With PBEsol, we obtain for rhombohedral MgGeO2 (R-3m, rhombohedral) a crystallographic density Dx of 4.762 g/cm3, an average nearest-neighbour interatomic distance of 2.189 Å, a unit-cell edge length a of 3.119 Å, a lattice constant c of 16.01 Å and a ⟨dNN⟩ (Ge site, 6-fold coordination) of 2.361 Å.
With PBE, we obtain for MnP-type RuAs a magnetization M of 0.05 μB/atom.
With HSE06, we obtain for Li4CdN2 (R3m) a theoretical smallest direct gap of 1.80 eV.
With r2SCAN, we obtain for triclinic Na2Ca(CO3)2 (P1, triclinic) a static dielectric constant of 7.8.
Calculations on monoclinic PbSi5N8 (Pm, monoclinic) with HSE06 yield a theoretical bandgap of 2.77 eV.
With rev-vdW-DF2, we obtain for PbTaS2 (P-6m2) a crystallographic density Dx of 8.61 g/cm3, an energy relative to competing phases of -22 meV per atom and a DOS(EF) of 0.34 per eV per atom.
Calculations on cubic Rb2NaBiBr6 (rubidium sodium bismuth bromide) (Fm-3m, cubic) with the Bethe-Salpeter equation (on r²SCAN's bands) yield a ΔEST of 664.3 meV and a BSE binding energy of the lowest singlet exciton of 0.785 eV.
Calculations on monoclinic Mn2VO5 (manganese vanadium oxide) (C2/c, monoclinic) with r²SCAN+U yield a largest atom-resolved magnetic moment of 4.11 Bohr magnetons, a magnetization of 0.00 T and a ferromagnetic stabilization energy relative to the lowest competing magnetic order of -12 meV per magnetic atom.
With PBE+D3(BJ), we obtain for a sheet of As (Cmce) (5 layers) a cleavage energy Ecl of 0.67 J m-2.
With LDA, we obtain for trigonal ScCuS2 (scandium copper sulfide) (P3m1, trigonal) (+1.6% uniaxial strain along [0001]) an average volume per atom of 17.1 Å3/atom. In the lab, unstrained ScCuS2 (P3m1) shows a volume of 18.40 Å³/atom (diffraction).
Calculations on tetragonal WOsAl2Si2 (tungsten osmium aluminum silicide) (P4/mmm, tetragonal) with r2SCAN yield a crystallographic density Dx of 9.81 g/cm3, an energy relative to competing phases of 55 meV per atom, an atomization energy per atom of 5.85 eV per atom and a DOS(EF) of 0.11 per eV per atom.
With r²SCAN+rVV10, we obtain for tetragonal Li2BaSnSe4 (lithium barium tin selenide) (I-42m, tetragonal) an average volume per atom of 26.8 Å3/atom.
With r²SCAN+U, we obtain for rhombohedral Fe5Si3O12 (R-3c, rhombohedral) a crystallographic density Dx of 4.55 g/cm3 and an energy relative to competing phases of 42 meV per atom.
Calculations on hexagonal Fe(OH)Cl (P6_3mc, hexagonal) with r²SCAN+rVV10 yield a magnetization M of 0.00 μB/atom.
Calculations on rocksalt SnSb with PW91 yield a stiffness matrix element C44 of 16.49 GPa, a free-carrier plasma energy averaged over all directions of 8.619 eV, a ρ0λ averaged over transport directions of 9.205 10⁻¹⁶ Ω m², a Hill-averaged Poisson ratio of 0.282, a longitudinal acoustic velocity (polycrystalline average) of 3.665 km/s and a transverse elastic wave velocity in the polycrystal of 2.019 km/s.
With HSEsol, we obtain for K2GeCl6 (I4/m) a magnetization M of 0.00 μB/atom.
Calculations on Ge2ON2 (Cmc21) (gap: HSE06, wavelength: 589, thickness: 500) with r²SCAN+rVV10 with independent particles and HSE06's gap, at long wavelengths yield a long-wavelength refractive index (IPA) of 1.90 and a long-wavelength birefringence in the independent-particle approximation of 0.090. As measured, Ge2ON2 (phase not stated) has a refractive index of 1.8 (film, GeO2 layer nitrided by long ammonia anneal).
With r²SCAN, for the best-conducting or the mean polarisation, we obtain for L21 Pd2ZrIn (remark: above a zero of ε1 at 1.80 eV that is too damped to count) a lowest plasmon resonance energy (max-conductivity or avg. polarization) of 12.41 eV.
Calculations on tetragonal Li2BeSiS4 (I-4, tetragonal) with HSE06 yield a magnetization M of 0.00 μB/atom.
With r²SCAN, from the optical spectrum, we obtain for tetragonal Zr-Nb-Au compound Zr2NbAu (P4_2/mmc, tetragonal) (wavelength: 633, thickness: 10) an intraband plasma energy ħω_p of 3.64 eV.
With r2SCAN, we obtain for rhombohedral CaSiO3 (R-3c, rhombohedral) (on the lattice of CaCO3) an average nearest-neighbour interatomic distance of 1.690 Å and a ⟨dNN⟩ (Si site, 3-fold coordination) of 1.553 Å.
Calculations on cubic Tl2PtCl6 (thallium platinum chloride) (Fm-3m, cubic) with HSE06 yield a theoretical bandgap of 2.76 eV.
With PBEsol, we obtain for NbVSi (P3m1) a stiffness matrix element C44 of 64.12 GPa, a free-carrier plasma energy averaged over all directions of 5.141 eV, a free-carrier plasma energy in the ab plane of 5.230 eV, a free-carrier plasma energy in the c direction of 4.958 eV, a ρ0λ averaged over transport directions of 10.17 10⁻¹⁶ Ω m² and an in-plane ρλ product of 9.755 10⁻¹⁶ Ω m².
Calculations on K3CrF6 (R-3) with r²SCAN+U yield an E_f of -3.12 eV per atom. Measurements on K3CrF6 (phase not stated) find a formation enthalpy of -2977 kJ/mol.
With PBE+D3(BJ), we obtain for a freestanding sheet of monoclinic ordered Hf0.75Ti0.25Se2 (C2/m, monoclinic) (1 layer) a cleavage energy Ecl of 0.48 J m-2.
Calculations on rhombohedral B6P (R-3m, rhombohedral) with diffusion Monte Carlo on cohesion (with LDA's fixed nodes) yield an atomisation energy per atom calculated with diffusion QMC of 5.98 eV per atom.
Calculations on tetragonal Li2WS4 (lithium tungsten sulfide) (I-4, tetragonal) with r2SCAN yield a crystallographic density Dx of 3.30 g/cm3, an energy relative to competing phases of 78 meV per atom and an atomization energy per atom of 4.24 eV per atom.
Calculations on rhombohedral Sr-Ag-Bi compound SrAg4Bi2 (R-3m, rhombohedral) with optB86b-vdW yield an average volume per atom of 24.1 Å3/atom.
Calculations on MgNi2O4 (P2/m) with PET-OMat, quasi-harmonic to first order, on a structure that the potential relaxed and DFT didn't yield a mean linear thermal expansivity at 300 K calculated with a machine-learned force field (MLFF) of 9.3 ×10⁻⁶ K⁻¹, a MLIP-predicted mean CLTE, 300 K to 1000 K of 11.5 ×10⁻⁶ K⁻¹, an average Grüneisen parameter at 300 K from a machine-learning potential of 1.21 and a thermal pressure coefficient αK_T at 300 K (MLIP) of 3.59 MPa/K.
Calculations on monazite-type BiPO4 (P21/c) with r2SCAN yield a theoretical smallest direct gap of 4.53 eV.
With PBEsol, we obtain for MoSi2-type Ti2Pd (I4/mmm) (-0.75% biaxial strain in the (001) plane) a lowest optical-branch frequency at the BZ center (negative for an imaginary mode) of 158.2 cm-1, a ρab (phonon-limited, 300 K) of 14.32 uOhm cm, a 300 K lattice-scattering resistivity along c of 17.81 uOhm cm, a λe-ph of 0.296 and an electronic mean free path at T = 300 K of 7.891 nm.
Calculations on tetragonal Cu3Pd2O5 (copper palladium oxide) (P4_2/m, tetragonal) with r2SCAN yield a crystallographic density Dx of 7.04 g/cm3, an energy relative to competing phases of 9 meV per atom and an atomization energy per atom of 4.12 eV per atom.